| formula | space group | system | theory | remark | computed band gap [eV] | lab value |
|---|---|---|---|---|---|---|
| Hf2Si | I4/mcm | - | r2SCAN | - | 0.0 | - |
| half-Heusler NbRuSb | F-43m | - | LDA | - | 0.3 | - |
| CuMnO3 | P-1 | - | r2SCAN | - | 0.2 | - |
| Ca2PtO4 | Pbam | - | HSE06 | - | 2.8 | - |
| WYN3 | Ama2, no. 40 | - | HSE06 | - | 2.5 | - |
| zinc-blende GaP | F-43m, no. 216 | - | r2SCAN | - | 1.8 | band gap 2.35 eV (sphalerite, 298 K) |
| PtAl2Br8 | C2/m | - | HSE06 | - | 3.3 | - |
| AcTe | P63/mmc, no. 194 | - | r2SCAN | - | 0.0 | - |
| TiNiSi | F-43m | +2.4% uniaxial strain along [001], other dimensions held | GW (G₀W₀@PBE) | - | 1.1 | - |
| CdAs2O6 | P-31m, no. 162 | - | HSE06@PBE | doubtful: the k-points may have missed a band edge, or a crossing of bands | 3.8 | - |
| antifluorite Mg2Si | - | -2.25% uniaxial strain along [110], other dimensions held | HSE06 | doubtful: the step to a band edge, which was taken from another method's bands, may not hold here | 0.5 | unstrained Mg2Si (antifluorite, Fm-3m): band gap 0.77 eV (0 K) |
| Cu2CoMnS4 | P-421m | - | r2SCAN | - | 0.0 | - |
| Nb2O2IBr3 | P1, no. 1 | - | HSE06 | - | 1.8 | - |
| MgKSb | F-43m, no. 216 | - | HSE06 | - | 1.2 | - |
| BiBaBS4 | C2/m, no. 12 | - | HSE06 | - | 2.8 | band gap 2.34 eV (experimental value quoted from Geng et al.) |
| alpha-MgCl2 | - | - | HSE06 | - | 7.0 | band gap 9.2 eV |
| ZrHo2CaN4 | Fmm2, no. 42 | - | HSE06 | 4f levels left out | 1.8 | - |
| NiAs-type SnAu | - | - | PBE+rVV10L | - | 0.0 | band gap 0 eV (B8_1, a metal, no gap) |
| CaMg2Bi2 | P-3m1 | - | GW (G₀W₀@PBE) | - | 1.1 | - |
| antifluorite Li2Te | Fm-3m, no. 225 | at 3 GPa | HSE06 | - | 3.3 | - |
| wurtzite CdTe | - | - | HSE06@PBE | - | 1.5 | CdTe (P63mc): band gap 1.47 eV (film, UV-Vis absorption) |
| KI | P-6m2, no. 187 | - | HSE06 | - | 4.7 | KI (rocksalt, Fm-3m): band gap 6.2 eV |
| Ca2AsBr | R-3m, no. 166 | - | LDA | - | 1.1 | - |
| V | Im-3m, no. 229 | - | PBE | - | 0.0 | band gap 0 eV (a metal, no gap) |